We ran DFT (LDA) on HfZrCo4 (F-43m) and found that its lowest optical phonon frequency at Γ (imaginary shown as negative) is 103.9 cm⁻¹.
In the lab, CsCl (Pm-3m) shows a bulk modulus of 18.2 GPa (295 K, average of room-temperature measurements in Landolt-Börnstein). When rock-salt CsCl (Fm-3m) is calculated with vdW-DF2, the B_0 is 23 GPa.
We ran DFT-r2SCAN on Gd2GaHf3N3(011) surface (Cmcm) and found that its surface energy σ is 1.76 J/m².
When FeCl3F4 (P-1) is calculated with r2SCAN+U+rVV10, the E_f is -1.37 eV per atom.
When Bi3O4Br (P4/mmm) is calculated with DD-RSH-CAM, the calculated direct band gap is 3.006 eV.
When a Bi-on-Cd antisite (BiCd) in BiCdS2Br (C2/m) (Wyckoff position 2c at (0, 0, 0.5), growth conditions giving the defect its lowest formation energy) is calculated with r2SCAN with HSE06 band edges (remark: further charges may be stable), the defect formation energy E^f for a mid-gap Fermi level is -0.20 eV.
When tetragonal CaTiO3 perovskite (uniaxially strained by +0.75% along [110]) is calculated with DFT-HSE06 (remark: doubtful), the electron band mass is 0.77 m_e.
We ran DFT-r2SCAN on Zr5Sn3 (P63/mcm) and found that its Zr-4d N(E_F) per eV per Zr atom is 0.69, its Sn-5s N(E_F) per eV per Sn atom is 0.005 and its Sn-5p N(E_F) per eV per Sn atom is 0.072.